Computed values

| Compound | Symmetry | System | Method | Remark | Result | experimental value |
|---|---|---|---|---|---|---|
| La4Ti5Si4O22 | C2/m | - | r2SCAN+U shifted to the HSE06 gap | - | refractive index at 589 nm (at 38° from a) 1.66; refractive index at 589 nm (at 38° from b) 1.86; refractive index at 589 nm (perpendicular to the ab plane) 2.06 | - |
| Hf$_{2}$PdAl$_{2}$ | No. 127 | - | DFT-r2SCAN | - | unscreened plasma energy of free electrons 2.34 eV; least unscreened plasma energy over polarisations 2.02 eV; lowest plasmon 16.16 eV; sunlight absorbed by an opaque piece 47 %; daylight through a 10 nm film 20 %; width of hyperbolic range 0.00 eV | - |
| RbAgHgBr$_{5}$ | No. 15 | - | r2SCAN+rVV10 | - | states at the Fermi level 0.24 per eV per atom | - |
| 3R-tantalum carbosulfide | - | electrons in the conduction band | r2SCAN with spin–orbit coupling | The undoped crystal's own electrons and holes change the coefficient by 10 μV/K or more up to 10²¹ per cm³ at 300 K, up to 10²¹ at 600 K and up to 10²¹ at 900 K, and the second set's often at heavier doping and lower temperature too. Those values hang on the overlap, and on giving electrons and holes the same relaxation time. r2SCAN can close a real gap | highest power factor over relaxation time (300 K) 4.5 ×10¹⁰ W/(m K² s); highest power factor over relaxation time (600 K) 12 ×10¹⁰ W/(m K² s); highest power factor over relaxation time (900 K) 17 ×10¹⁰ W/(m K² s) | - |
| La$_{7}$In$_{3}$ | No. 71 | - | DFT-r2SCAN | - | shear modulus 19.3 GPa; Young's modulus 50.2 GPa; Poisson ratio 0.30; density 6.70 g/cm³; hydrostatic bulk modulus 41.8 GPa; universal anisotropy index 0.82 | - |
| SrTi0.25Zr0.75O3/Pb0.5Ba0.5HfO3 heterojunction, (001) orientation, at the in-plane lattice constant of SrTi0.25Zr0.75O3 | - | - | a dielectric-dependent hybrid with spin–orbit coupling | this method failed a lab check: barrier for electrons | electron barrier from the first layer into the second 0.018 eV | - |
| Hf$_{5}$Te$_{4}$(100) (I4/m)/Ta$_{3}$N$_{5}$(001) (Cmcm) interface | - | - | r2SCAN+rVV10 | this method failed a lab check: work of separation | work of separation 1.16 J/m² | - |
| LaAsS$_{3}$ | No. 33 | (100) surface plane, terminated by S over S | DFT-r2SCAN | - | surface energy 0.51 J/m2 | - |
| Pb$_{3}$SrNb$_{2}$O$_{9}$ | No. 164 | with the lattice vectors of Ba$_{3}$SrNb$_{2}$O$_{9}$ | DFT-HSE06 | - | mean distance to the nearest neighbour 2.102 Å; mean distance from the Pb site to its first shell of neighbours 2.851 Å | - |
| Ba$_{8}$HfTi$_{7}$O$_{24}$ | No. 107 | holes in the valence band | r2SCAN with spin–orbit coupling | - | Seebeck coefficient at 600 K (doping 1e+18 per cm³) 717 μV/K; Seebeck coefficient at 600 K (doping 1e+19 per cm³) 519 μV/K; Seebeck coefficient at 600 K (doping 1e+20 per cm³) 322 μV/K; Seebeck coefficient at 600 K (doping 1e+21 per cm³) 132 μV/K | - |
| Ag4GaTe5 | I4/m | - | r2SCAN+rVV10 | - | states at the Fermi level 0.48 per eV per atom | - |
| S₂SbSnY₄ | P2/m, #10 | - | DFT-PBEsol | - | volume 24.4 Å³/atom | - |
| FeOCl (iron(III) oxychloride) | No. 59 | for T = 600 K | r2SCAN+U+rVV10 | - | lattice thermal conductivity (a) 6.9 W/(m K); lattice thermal conductivity (b) 5.5 W/(m K); lattice thermal conductivity (c) 0.74 W/(m K) | - |
| Ru$_{5}$AlSi$_{4}$ | No. 123 | - | DFT-r2SCAN | - | electrons per atom (filled shells, Ru 4d) 7.6; band centre from the Fermi level (filled shells, Ru 4d) -3.13 eV; electrons per atom (filled shells, Al 3p) 2.0; band centre from the Fermi level (filled shells, Al 3p) -4.42 eV; electrons per atom (filled shells, Si 3p) 2.5; band centre from the Fermi level (filled shells, Si 3p) -5.22 eV | - |
| tetragonal tin(II) oxide | - | Na–In defect pair (Na$_\text{Sn}$–In$_\text{Sn}$) | DFT-HSE06 | shallow levels aren't counted | highest stable charge 0 e; lowest stable charge -2 e | - |
| Rh(100) (Fm$\bar{3}$m)/InP(110) (F$\bar{4}$3m) interface, lattice match 4 | - | - | r2SCAN+rVV10 | this method failed a lab check: work of separation | work of separation 3.61 J/m² | - |
| BiB$_{3}$O$_{6}$ (BIBO) | No. 29 | vacant Bi site (Va$_\text{Bi}$), in the growth environment that most promotes this defect | r2SCAN with HSE06 band edges | further charges may be stable | formation energy with Fermi level at valence band top (charge +3) 3.24 eV; formation energy with Fermi level at valence band top (charge +2) 3.12 eV; formation energy with Fermi level at valence band top (charge +1) 3.75 eV; formation energy with Fermi level at valence band top (charge 0) 5.29 eV; formation energy with Fermi level at valence band top (charge -1) 6.34 eV; formation energy with Fermi level at valence band top (charge -2) 7.53 eV | - |
| C$_{3}$H$_{3}$BrO$_{2}$ | No. 36 | under 1 GPa pressure | PBEsol+D4 | - | volume 10.8 Å³/atom | C3H3BrO2 (Cmc21) at ambient pressure: volume = 12.01 Å³/atom (100 K, diffraction) |
| Ca$_{2}$RhPd$_{3}$Ga$_{4}$ | No. 115 | - | DFT-r2SCAN | - | elastic constant (C11) 127 GPa; elastic constant (C12) 81.2 GPa; elastic constant (C13) 92.0 GPa; elastic constant (C33) 131 GPa; elastic constant (C44) 29.6 GPa; elastic constant (C66) 37.7 GPa | - |
| GeSiO$_{4}$ | No. 113 | (001) biaxial strain, ε = +1.6% | SCAN | - | theoretical smallest direct gap 3.527 eV | - |
| Ba2PdPt3Bi4 | P-4m2 | - | r2SCAN+rVV10 | - | nearest neighbours (Pt–Bi) 2.75 Å; nearest neighbours (Pd–Bi) 2.79 Å; nearest neighbours (Ba–Pd) 3.57 Å | - |
| Y$_{2}$Ni$_{3}$RuAs$_{4}$ | No. 115 | - | DFT-r2SCAN | - | mean Bader basin volume (Y) 15.0 Å³; mean Bader basin volume (Ni) 13.2 Å³; mean Bader basin volume (Ru) 18.4 Å³; mean Bader basin volume (As) 18.6 Å³ | - |
| AgBiO(SeO4) | C2/c | - | DFT-r2SCAN | - | mean Bader charge (Ag) 0.68 e; mean Bader charge (Bi) 2.06 e; mean Bader charge (Se) 2.92 e; mean Bader charge (O) -1.13 e | - |
| cuprostibite (dicopper antimonide) | - | - | DFT-r2SCAN | - | lattice constant a 3.998 Å; lattice constant c 6.060 Å | a = 3.99, c = 6.09 Å (Cu2Sb type) |
| Ca$_{4}$(CN$_{2}$)N$_{2}$ | No. 62 | N interstitial (N$_\text{i}$), in the growth environment that most promotes this defect | r2SCAN with HSE06 band edges | - | formation energy with Fermi level at valence band top (charge +1) 0.77 eV; formation energy with Fermi level at valence band top (charge 0) 1.78 eV; formation energy with Fermi level at valence band top (charge -1) 3.55 eV; formation energy with Fermi level at valence band top (charge -3) 7.74 eV | - |
| Ni$_{3}$InAl$_{2}$ | No. 123 | - | DFT-r2SCAN | - | nearest neighbours (Ni–Al) 2.45 Å; nearest neighbours (Ni–In) 2.73 Å | - |
| P-62m CaAgAs(10-10) on R-3m RbLuSe2(0001) | - | - | r2SCAN+rVV10 | - | work of separation 0.826 J/m²; shortest distance across 3.12 Å; interface dipole 2.33 eV | - |
| In$_{4}$AlGaP$_{2}$As$_{4}$ | No. 8 | (001) in-plane biaxial strain of +1.5%, no out-of-plane cell relaxation | PET-MAD-S 1.6+D3(BJ) (machine-learned potential) | - | lowest optical phonon at the zone centre (negative if imaginary) 46.68 cm⁻¹ | - |
| LaNiF$_{5}$ | No. 15 | - | r2SCAN+U | - | vibrational free energy (50 K) 44 meV/atom; vibrational free energy (100 K) 41 meV/atom; vibrational free energy (200 K) 26 meV/atom; vibrational free energy (298 K) 1 meV/atom; vibrational free energy (600 K) -114 meV/atom; vibrational free energy (1000 K) -325 meV/atom | - |
| MgCd$_{3}$Se$_{4}$ | No. 215 | vacant Mg site (Va$_\text{Mg}$) | r2SCAN+rVV10 with HSE06 band edges | - | unpaired electrons (charge +2) 0.00; unpaired electrons (charge -1) 1; unpaired electrons (charge -2) 0.00 | - |
| Ca$_{4}$TeSeF$_{4}$ | No. 65 | (001) biaxial strain, ε = +3% | DFT-HSE06 | - | theoretical smallest direct gap 3.037 eV; energy relative to the unstrained cell 10.23 meV/atom; mean in-plane stress, positive in tension 2.803 GPa | - |
| Pb$_{3}$V$_{2}$O$_{8}$ (lead(II) orthovanadate) | No. 14 | - | DFT-HSE06 | - | theoretical least direct gap 4.18 eV; theoretical band gap with spin-orbit coupling 3.99 eV; theoretical least direct gap with spin-orbit coupling 3.99 eV | - |